Calculated properties

crystal; space group; functional; result; measured
orthorhombic magnesium sulfate (MgSO4); Pmn2_1; GGA-PBEsol; "lowest zone-centre optic mode frequency (negative when imaginary) 161.3 cm-1; directionally averaged linear coefficient of thermal expansion (CTE) at room temperature 11.54 10⁻⁶/K; Grüneisen constant γ at room temperature 1.083; Cp(300 K) 97.98 J/(mol K); standard entropy at 298.15 K 91.26 J/(mol K)"; "MgSO4 (Cmcm): linear thermal expansion coefficient 12.5 10⁻⁶/K (300 K, neutron powder diffraction); MgSO4 (orthorhombic): standard entropy 91.6 J/(mol K) (298 K); MgSO4 (phase not stated): heat capacity 23.05 cal/(mol K) (single crystal, 298 K)"
anatase TiO2; I41/amd; r²SCAN; "lowest zone-centre optic mode frequency (negative when imaginary) 150.7 cm-1; directionally averaged linear coefficient of thermal expansion (CTE) at room temperature 4.915 10⁻⁶/K; linear thermal expansion coefficient perpendicular to the c axis at room temperature 3.863 10⁻⁶/K; linear thermal expansion coefficient parallel to the c axis at room temperature 7.020 10⁻⁶/K; Grüneisen constant γ at room temperature 1.042; Cp(300 K) 55.41 J/(mol K)"; "linear thermal expansion coefficient 10.2 10⁻⁶/K (anatase, polycrystal), linear thermal expansion coefficient 4.469 10⁻⁶/K (in the basal plane, 298.15 K, synchrotron powder X-ray diffraction), linear thermal expansion coefficient 8.19 10⁻⁶/K (anatase, along c, 313 K), heat capacity 56.7 J/(mol K) (anatase, 298 K); TiO2 (rutile, P42/mnm): Grüneisen parameter 1.721 (298 K, thermal, from Hill average bulk modulus, ultrasonic pulse)"
monoclinic O8 Si1 Sn3; C2/m; r²SCAN; "lowest zone-centre optic mode frequency (negative when imaginary) 124.5 cm-1; directionally averaged linear coefficient of thermal expansion (CTE) at room temperature 4.177 10⁻⁶/K; Grüneisen constant γ at room temperature 1.026; Cp(300 K) 211.0 J/(mol K); standard entropy at 298.15 K 181.7 J/(mol K)"; -
cubic N1 Ta1 Zr3; Pm-3m; DFT-LDA; "lowest zone-centre optic mode frequency (negative when imaginary) 131.6 cm-1; directionally averaged linear coefficient of thermal expansion (CTE) at room temperature 5.071 10⁻⁶/K; Grüneisen constant γ at room temperature 1.248; Cp(300 K) 111.75 J/(mol K); standard entropy at 298.15 K 153.30 J/(mol K)"; -
CuAg; P-6m2; GGA-PBEsol; "lowest zone-centre optic mode frequency (negative when imaginary) 94.66 cm-1; directionally averaged linear coefficient of thermal expansion (CTE) at room temperature 17.79 10⁻⁶/K; linear thermal expansion coefficient perpendicular to the c axis at room temperature 20.07 10⁻⁶/K; linear thermal expansion coefficient parallel to the c axis at room temperature 13.22 10⁻⁶/K; Grüneisen constant γ at room temperature 2.545; Cp(300 K) 50.48 J/(mol K)"; -
orthorhombic Al1 Cu1 Ga1 Hf1; Pmmm; PET-OMAD-S (machine-learned potential); "lowest zone-centre optic mode frequency (negative when imaginary) 93.68 cm-1; directionally averaged linear coefficient of thermal expansion (CTE) at room temperature 21.37 10⁻⁶/K; Grüneisen constant γ at room temperature 2.863; Cp(300 K) 99.28 J/(mol K); standard entropy at 298.15 K 138.60 J/(mol K)"; -
4H-Cu; P63/mmc; PET-OMAD-S (machine-learned potential); "lowest zone-centre optic mode frequency (negative when imaginary) 77.40 cm-1; directionally averaged linear coefficient of thermal expansion (CTE) at room temperature 15.56 10⁻⁶/K; linear thermal expansion coefficient perpendicular to the c axis at room temperature 14.79 10⁻⁶/K; linear thermal expansion coefficient parallel to the c axis at room temperature 17.10 10⁻⁶/K; Grüneisen constant γ at room temperature 2.059; Cp(300 K) 24.19 J/(mol K)"; "Cu (Fm-3m): linear thermal expansion coefficient 17 10⁻⁶/K (annealed), linear thermal expansion coefficient 16 10⁻⁶/K, heat capacity 24.44 J/(mol K) (300 K); Cu (fcc, Fm-3m): linear thermal expansion coefficient 16.7 10⁻⁶/K (293 K), Grüneisen parameter 1.96 (298 K, from expansion, compressibility and heat capacity)"
cubic Ag1 Mg1 Pt1 Sc1; F-43m; PET-OMAD-S (machine-learned potential); "lowest zone-centre optic mode frequency (negative when imaginary) 83.17 cm-1; directionally averaged linear coefficient of thermal expansion (CTE) at room temperature 15.09 10⁻⁶/K; Grüneisen constant γ at room temperature 2.122; Cp(300 K) 96.92 J/(mol K); standard entropy at 298.15 K 149.76 J/(mol K)"; -
CdSnAsSb; I212121; r²SCAN; "lowest zone-centre optic mode frequency (negative when imaginary) 37.33 cm-1; directionally averaged linear coefficient of thermal expansion (CTE) at room temperature 5.413 10⁻⁶/K; Grüneisen constant γ at room temperature 0.619; Cp(300 K) 96.44 J/(mol K); standard entropy at 298.15 K 169.96 J/(mol K)"; -
cubic Ga2 O1 Sc6; Fm-3m; r²SCAN; "lowest zone-centre optic mode frequency (negative when imaginary) 76.56 cm-1; directionally averaged linear coefficient of thermal expansion (CTE) at room temperature 11.78 10⁻⁶/K; Grüneisen constant γ at room temperature 1.437; Cp(300 K) 216.09 J/(mol K); standard entropy at 298.15 K 282.33 J/(mol K)"; -
Sc2S3; C2/c; GGA-PBEsol; "lowest zone-centre optic mode frequency (negative when imaginary) 107.6 cm-1; directionally averaged linear coefficient of thermal expansion (CTE) at room temperature 10.63 10⁻⁶/K; Grüneisen constant γ at room temperature 1.120; Cp(300 K) 113.35 J/(mol K); standard entropy at 298.15 K 130.70 J/(mol K)"; Sc2S3 (Fddd): standard entropy 29.5 cal/(mol K) (298 K)
ScZr3N; Pm-3m; GGA-PBEsol; "lowest zone-centre optic mode frequency (negative when imaginary) 149.7 cm-1; directionally averaged linear coefficient of thermal expansion (CTE) at room temperature 5.915 10⁻⁶/K; Grüneisen constant γ at room temperature 1.151; Cp(300 K) 114.50 J/(mol K); standard entropy at 298.15 K 146.50 J/(mol K)"; -
cubic In1 Sc7; Fm-3m; GGA-PBEsol; "lowest zone-centre optic mode frequency (negative when imaginary) 85.62 cm-1; directionally averaged linear coefficient of thermal expansion (CTE) at room temperature 10.65 10⁻⁶/K; Grüneisen constant γ at room temperature 1.079; Cp(300 K) 201.36 J/(mol K); standard entropy at 298.15 K 291.84 J/(mol K)"; -
cubic Ag1 In1 La1 Sr1; F-43m; PET-OMAD-S (machine-learned potential); "lowest zone-centre optic mode frequency (negative when imaginary) 56.54 cm-1; directionally averaged linear coefficient of thermal expansion (CTE) at room temperature 17.18 10⁻⁶/K; Grüneisen constant γ at room temperature 1.543; Cp(300 K) 100.76 J/(mol K); standard entropy at 298.15 K 206.84 J/(mol K)"; -
CaNi2P2; I4/mmm; PET-OMAD-S (machine-learned potential); "lowest zone-centre optic mode frequency (negative when imaginary) 126.2 cm-1; directionally averaged linear coefficient of thermal expansion (CTE) at room temperature 13.10 10⁻⁶/K; Grüneisen constant γ at room temperature 1.815; Cp(300 K) 113.90 J/(mol K); standard entropy at 298.15 K 130.70 J/(mol K)"; -
monoclinic Ba1 Bi1; C2/m; GGA-PBEsol; "lowest zone-centre optic mode frequency (negative when imaginary) 41.84 cm-1; directionally averaged linear coefficient of thermal expansion (CTE) at room temperature 18.39 10⁻⁶/K; Grüneisen constant γ at room temperature 1.506; Cp(300 K) 51.20 J/(mol K); standard entropy at 298.15 K 110.28 J/(mol K)"; -
Ba2HfPdO6; Fm-3m; PET-OMAD-S (machine-learned potential); "lowest zone-centre optic mode frequency (negative when imaginary) 117.3 cm-1; directionally averaged linear coefficient of thermal expansion (CTE) at room temperature 7.998 10⁻⁶/K; Grüneisen constant γ at room temperature 1.520; Cp(300 K) 207.9 J/(mol K); standard entropy at 298.15 K 236.9 J/(mol K)"; -
cubic Nb1 W3; Fm-3m; PET-OMAD-S (machine-learned potential); "lowest zone-centre optic mode frequency (negative when imaginary) 161.5 cm-1; directionally averaged linear coefficient of thermal expansion (CTE) at room temperature 5.072 10⁻⁶/K; Grüneisen constant γ at room temperature 1.609; Cp(300 K) 95.16 J/(mol K); standard entropy at 298.15 K 130.80 J/(mol K)"; -
trigonal O1 Zr2; P-3m1; r²SCAN; "lowest zone-centre optic mode frequency (negative when imaginary) 117.6 cm-1; directionally averaged linear coefficient of thermal expansion (CTE) at room temperature 7.695 10⁻⁶/K; linear thermal expansion coefficient perpendicular to the c axis at room temperature 6.402 10⁻⁶/K; linear thermal expansion coefficient parallel to the c axis at room temperature 10.28 10⁻⁶/K; Grüneisen constant γ at room temperature 1.714; Cp(300 K) 68.28 J/(mol K)"; -
orthorhombic Cu2 Ta1 Ti1; Pmmm; GGA-PBEsol; "lowest zone-centre optic mode frequency (negative when imaginary) 107.0 cm-1; directionally averaged linear coefficient of thermal expansion (CTE) at room temperature 10.66 10⁻⁶/K; Grüneisen constant γ at room temperature 1.852; Cp(300 K) 98.88 J/(mol K); standard entropy at 298.15 K 138.04 J/(mol K)"; -
Nb3Te; Pm-3n; PET-OMAD-S (machine-learned potential); "lowest zone-centre optic mode frequency (negative when imaginary) 116.3 cm-1; directionally averaged linear coefficient of thermal expansion (CTE) at room temperature 8.239 10⁻⁶/K; Grüneisen constant γ at room temperature 1.951; Cp(300 K) 95.80 J/(mol K); standard entropy at 298.15 K 129.08 J/(mol K)"; -
B2PSb; R3m; r²SCAN; "lowest zone-centre optic mode frequency (negative when imaginary) 156.5 cm-1; directionally averaged linear coefficient of thermal expansion (CTE) at room temperature 4.470 10⁻⁶/K; linear thermal expansion coefficient perpendicular to the c axis at room temperature 4.935 10⁻⁶/K; linear thermal expansion coefficient parallel to the c axis at room temperature 3.539 10⁻⁶/K; Grüneisen constant γ at room temperature 0.901; Cp(300 K) 68.36 J/(mol K)"; -
CaSnSe2; R-3m; r²SCAN; "lowest zone-centre optic mode frequency (negative when imaginary) 50.43 cm-1; directionally averaged linear coefficient of thermal expansion (CTE) at room temperature 22.16 10⁻⁶/K; linear thermal expansion coefficient perpendicular to the c axis at room temperature 24.56 10⁻⁶/K; linear thermal expansion coefficient parallel to the c axis at room temperature 17.36 10⁻⁶/K; Grüneisen constant γ at room temperature 2.353; Cp(300 K) 101.40 J/(mol K)"; -
tetragonal Ag2 Mg3 Rh1; P4/mmm; PET-OMAD-S (machine-learned potential); "lowest zone-centre optic mode frequency (negative when imaginary) 80.16 cm-1; directionally averaged linear coefficient of thermal expansion (CTE) at room temperature 18.92 10⁻⁶/K; Grüneisen constant γ at room temperature 1.904; Cp(300 K) 144.42 J/(mol K); standard entropy at 298.15 K 206.64 J/(mol K)"; -
tetragonal Be2 Se1 Te1; I-42d; GGA-PBEsol; "lowest zone-centre optic mode frequency (negative when imaginary) 109.4 cm-1; relative permittivity εr (electronic contribution, averaged over directions) 6.960; directionally averaged linear coefficient of thermal expansion (CTE) at room temperature 6.976 10⁻⁶/K; Grüneisen constant γ at room temperature 0.834; Cp(300 K) 81.16 J/(mol K); standard entropy at 298.15 K 96.84 J/(mol K)"; -
orthorhombic Al4 Cu2 Ir1; Cmmm; PET-OMAD-S (machine-learned potential); "lowest zone-centre optic mode frequency (negative when imaginary) 86.64 cm-1; directionally averaged linear coefficient of thermal expansion (CTE) at room temperature 13.41 10⁻⁶/K; Grüneisen constant γ at room temperature 2.049; Cp(300 K) 161.63 J/(mol K); standard entropy at 298.15 K 194.25 J/(mol K)"; -
B20 NiSi; P213; r²SCAN; "lowest zone-centre optic mode frequency (negative when imaginary) 119.9 cm-1; directionally averaged linear coefficient of thermal expansion (CTE) at room temperature 12.36 10⁻⁶/K; Grüneisen constant γ at room temperature 2.249; Cp(300 K) 45.86 J/(mol K); standard entropy at 298.15 K 51.14 J/(mol K)"; NiSi (Pnma): linear thermal expansion coefficient 12 10⁻⁶/K (approximate average for polycrystalline thin film), heat capacity 46.3 J/(mol K) (290 to 373 K), standard entropy 10.634 cal/(mol K) (298 K)
cubic Cd1 Na2 Pb1; F-43m; GGA-PBEsol; "lowest zone-centre optic mode frequency (negative when imaginary) 81.58 cm-1; directionally averaged linear coefficient of thermal expansion (CTE) at room temperature 35.06 10⁻⁶/K; Grüneisen constant γ at room temperature 1.795; Cp(300 K) 103.44 J/(mol K); standard entropy at 298.15 K 186.88 J/(mol K)"; -
Mo6PtCu; Pm-3; GGA-PBEsol; "lowest zone-centre optic mode frequency (negative when imaginary) 115.1 cm-1; directionally averaged linear coefficient of thermal expansion (CTE) at room temperature 6.781 10⁻⁶/K; Grüneisen constant γ at room temperature 2.073; Cp(300 K) 194.96 J/(mol K); standard entropy at 298.15 K 257.60 J/(mol K)"; -
cubic Au1 Ba1 Bi1 Sr1; F-43m; r²SCAN; "lowest zone-centre optic mode frequency (negative when imaginary) 36.34 cm-1; directionally averaged linear coefficient of thermal expansion (CTE) at room temperature 23.27 10⁻⁶/K; Grüneisen constant γ at room temperature 2.059; Cp(300 K) 103.04 J/(mol K); standard entropy at 298.15 K 225.32 J/(mol K)"; -
orthorhombic Al5 Nb1 Ti2; Pmmm; r²SCAN; "lowest zone-centre optic mode frequency (negative when imaginary) 164.3 cm-1; directionally averaged linear coefficient of thermal expansion (CTE) at room temperature 8.884 10⁻⁶/K; Grüneisen constant γ at room temperature 1.455; Cp(300 K) 179.76 J/(mol K); standard entropy at 298.15 K 184.72 J/(mol K)"; -
MoNi2Al; P4/mmm; r²SCAN; "lowest zone-centre optic mode frequency (negative when imaginary) 160.5 cm-1; directionally averaged linear coefficient of thermal expansion (CTE) at room temperature 9.839 10⁻⁶/K; Grüneisen constant γ at room temperature 2.018; Cp(300 K) 94.28 J/(mol K); standard entropy at 298.15 K 111.92 J/(mol K)"; -